formula  symmetry  system  experiment  functional  remark  result
C4H5F2NO2  P21/c  at 1.5 GPa  -  DFT (LDA)  -  theoretical energy gap 5.5 eV
GaSb0.244P0.756  #216  configurationally random alloy  -  r2SCAN+rVV10  -  average volume per atom 22 A^3/atom
Zn2GeSiN4  #31  -  -  DFT (r2SCAN)  -  volumetric mass density 5.54 g/cm³; formation energy ΔE_cp relative to the most competing phases 40 meV/atom; atomisation energy per atom 4.44 eV per atom
SmMn2Si2  I4/mmm  (101) surface, ending in half a plane of Sm over Mn  -  DFT (r2SCAN)  4f moments left out  site-projected magnetic moment of the outermost Mn atoms 3.65 Bohr magnetons
Sr6Te3SeS2  #12  valence-band holes  -  r2SCAN with spin–orbit coupling  -  Seebeck coefficient at 600 K and a carrier concentration of 1e+18 cm⁻³ 520 uV/K; Seebeck coefficient at 600 K and a carrier concentration of 1e+19 cm⁻³ 325 uV/K; Seebeck coefficient at 600 K and a carrier concentration of 1e+20 cm⁻³ 157 uV/K; Seebeck coefficient at 600 K and a carrier concentration of 1e+21 cm⁻³ 68 uV/K
FeSeS  #31  -  -  DFT (r2SCAN)  -  theoretical energy gap 1.0 eV
rhombohedral LaAlO3  -  -  formation enthalpy = -3588 kJ/mol for La2Al2O6 (298 K)  r2SCANh  -  heat of formation -3.7 eV per atom
a-Hf0.76Zr0.17Y0.07OxNy (N/(N+O) = 0.47)  -  -  -  r2SCAN+rVV10  a learned potential made the glass  average Born dynamical charge of hafnium 4.78 e; average Born dynamical charge of nitrogen -3.31 e; average Born dynamical charge of oxygen -2.72 e; average Born dynamical charge of yttrium 4.14 e; average Born dynamical charge of zirconium 5.01 e
intermetallic Ga2SnBi2  #139  -  -  r2SCAN+rVV10  -  Ga 4s orbital occupancy per atom 1.3; normalized first moment of the occupied Ga 4s projected density of states about E_F -5.53 eV; Ga 4p orbital occupancy per atom 1.9; normalized first moment of the occupied Ga 4p projected density of states about E_F -3.84 eV; Sn 5s orbital occupancy per atom 1.7; normalized first moment of the occupied Sn 5s projected density of states about E_F -6.61 eV
magnesium cadmium zinc sulfide MgCdZn5S7  #160  -  -  hybrid DFT (HSE06)  -  wavenumber of the lowest-lying optical phonon at the Brillouin zone centre (negative if imaginary) 31.04 cm^-1
aluminum americium sulfide Al2AmS4  #66  -  -  DFT (r2SCAN)  -  ΔE_hull 0.0 meV/atom; atomisation energy per atom 4.61 eV per atom; volumetric mass density 4.42 g/cm³; formation energy E_f calculated with spin–orbit coupling (SOC) -1.543 eV per atom
MgAgAl  Imma  -  -  DFT (r2SCAN)  -  electric field gradient V_zz at Al -1.10 ×10²¹ V/m²; quadrupole asymmetry parameter for aluminum 0.42; modulus of the aluminum nuclear quadrupole coupling e²Qq/h 3.91 MHz; highest ν_NQR(Al) 1.14 MHz
intermetallic LaPtCu4  #216  (111) surface plane  -  DFT (r2SCAN)  -  surface energy σ 1.2 J m⁻²
intermetallic Sm2Co15Ga2  #166  -  -  DFT (r2SCAN)  -  average Bader volume of Sm 16.6 Å^3; average Bader volume of Co 12.6 Å^3; average Bader volume of Ga 12.8 Å^3
Al4N3P  Pm  -  -  DFT-PBEsol  -  heat of formation -1.0 eV per atom
Cu4ZnHgSn2Se6Te2  #8  uniaxially strained by +3% along [010], zero transverse strain  -  HSE03  -  theoretical lowest direct band-gap energy E_dir 0.198 eV
Hg2SiTe4  #121  (101) surface plane, 16.7 Å thin film  -  HISS  -  theoretical energy gap 2.0 eV
tetragonal Co2B(101)/orthorhombic perovskite BaTiO3(100) interface  -  -  -  r2SCAN+rVV10 with HSE06 band edges  this method failed a lab check: a barrier's change between two metals on one substrate  electron Schottky barrier 0.50 eV; hole Schottky barrier 3.01 eV
HfSiO4  #141  temperature: 300  thermal conductivity = 11 W/(m K) (polycrystal, 295 K)  DFT (r2SCAN)  -  lattice thermal conductivity along the c axis at 300 K (BTE, r2SCAN) 22.26 W/(m K)
RbTlTe5  Cm  -  -  r2SCAN+rVV10  -  average Rb Bader charge 0.78 e; average Tl Bader charge 0.50 e; average Te Bader charge -0.26 e
RaSbO2Cl  Cmcm  -  -  DFT (r2SCAN)  -  valence-band separation E_v1 − E_v2 1.18 eV
La3CBr5  #15  -  -  r2SCAN+rVV10  -  electric field gradient V_zz at C 0.61 ×10²¹ V/m²; quadrupole asymmetry parameter for carbon 0.43
interface between Cd3Ni and a-Al2O3  -  -  -  DFT (r2SCAN)  a learned potential made the glass  Φ_m,vac (separated metal slab) 3.855 eV; unrelaxed work of separation 0.588 J m⁻²
IrRh8  I4/mmm  (001) surface, 5.7 Å film  -  DFT (r2SCAN)  -  DOS within ~0.2 eV of E_F 1.415 states/eV per atom
intermetallic CaPtAl4  #63  -  -  DFT (r2SCAN)  -  average Ca Bader charge 1.32 e; average Pt Bader charge -4.23 e; average Al Bader charge 0.73 e
intermetallic Y5CuPb3  #193  -  -  DFT (r2SCAN)  -  heat of formation -0.7 eV per atom
gold zinc silicide Au5Zn4Si  #123  -  -  PET-OMat-S (machine-learned potential)  -  heat of formation -0.1 eV per atom
barium tin germanide BaSnGe  #62  (001) surface plane  -  DFT (r2SCAN)  -  surface ionization potential 3.1 eV
TaAgCu2  Fm-3m  -  -  SCAN  -  average volume per atom 14 A^3/atom
1T-PtS2  P-3m1  Ru substituting for Pt, 1 in 9  -  r2SCAN+D3(BJ)  -  unit-cell parameter a 3.558 angstrom; lattice constant c 4.880 angstrom; mean dopant-site bond length (CN = 6) 2.368 angstrom; volume change per atom -3.712 %
intermetallic Sc4CoPdCu2  #166  -  -  DFT (r2SCAN)  -  modulus of elasticity in shear 42.5 GPa; tensile modulus 112 GPa; Poisson ratio 0.31; volumetric mass density 5.80 g/cm³; B 100 GPa; A_U 0.17
magnesium mercury zinc selenide Mg2HgZn2Se5  #160  +1% [11-20] uniaxial strain  -  hybrid DFT (HSE06)  -  unit-cell parameter a 4.160 angstrom; lattice constant c 51.17 angstrom; volumetric mass density 4.998 g/cm³; average nearest-neighbor distance 2.529 angstrom; shortest Se–neighbor distance in the first coordination shell 2.468 angstrom; first-shell Se bond distance (max.) 2.646 angstrom